DFT results

Formula & Symmetry & Method & B$_0$ [GPa] & experiment \\
\hline
silver indium telluride & P$\bar{4}$m2 & DFT-PBEsol & 45 & AgInTe2 (I-42d): bulk modulus 34.01 GPa (powder) \\
CrPSeS$_3$ & C2/m & r2SCAN+rVV10 & 32 & - \\
SrMgAg$_5$ & I$\bar{4}$m2 & MACE-MPA-0 (machine-learned potential) & 52 & - \\
SrCaNi$_2$P$_2$ & P$\bar{3}$m1 & DFT-r2SCAN & 90 & - \\
Co$_3$InN & Pm$\bar{3}$m & DFT-r2SCAN & 215 & - \\
CaMgIn$_2$I$_6$ & Pm & rVV10 & 18 & - \\
Hf$_3$TiCN$_3$ & Pmmm & PET-OMAD-S (machine-learned potential) & 247 & - \\
C$_{20}$H$_{20}$N$_6$O$_8$Zn & P$\bar{1}$ & r2SCAN+rVV10 & 30 & - \\
TaRuPt$_2$ & P4/mmm & DFT-r2SCAN & 298 & - \\
Fe5Ga3 & Cmmm & DFT-r2SCAN & 145 & - \\
BaZnMnF$_7$ & P2$_1$/c & r2SCAN+U & 62 & - \\
BaMnS$_3$ & Pnma & DFT-r2SCAN & 45 & - \\
AgSeS2O8 & C2/m & r2SCAN+rVV10 & 33 & - \\
NiRh$_2$Ga$_3$ & P4/mmm & DFT-r2SCAN & 198 & - \\
FeRh$_5$Zn$_4$ & P4/mmm & DFT-r2SCAN & 200 & - \\
SrLaAgHgO4 & P2/m & DFT-r2SCAN & 80 & - \\
W$_2$ReC$_3$ & R32 & DFT-r2SCAN & 416 & - \\
Ba$_2$AuO$_3$ & Cmcm & DFT-r2SCAN & 78 & - \\
Ti$_4$NiCd$_4$ & I4/mmm & DFT-r2SCAN & 97 & - \\
BaMgPt$_2$In & I$\bar{4}$m2 & DFT-PBEsol & 80 & - \\
ordered Ba$_{0.5}$Sr$_{0.5}$Te & R3m & PBEsol+D3(BJ) & 39 & - \\
chromium dihydride & I4/mmm & DFT-r2SCAN & 100 & - \\
LaCoAl$_4$Si$_2$ & P4/mmm & DFT-r2SCAN & 105 & - \\
Ca3V2O7 & Cmc21 & r2SCAN+U & 158 & - \\
La$_3$Cu$_2$Ge$_4$ & C2/m & DFT-r2SCAN & 84 & - \\
Sc$_3$Ir & Pnma & DFT-r2SCAN & 85 & - \\
Zr$_2$N$_2$Te & Immm & PET-OMAD-S (machine-learned potential) & 108 & - \\
Zr$_2$MoGe$_2$Si$_4$ & C222 & PET-OMat-S (machine-learned potential) & 132 & - \\
SrPdP2O7 & Imma & DFT-r2SCAN & 70 & - \\
Sc$_2$MgC & R$\bar{3}$m & DFT-r2SCAN & 68 & - \\
La$_2$AgCuO$_2$Te$_2$ & P$\bar{4}$m2 & DFT-r2SCAN & 70 & - \\
Hf$_2$VMo$_2$ & R$\bar{3}$m & DFT-PBEsol & 162 & - \\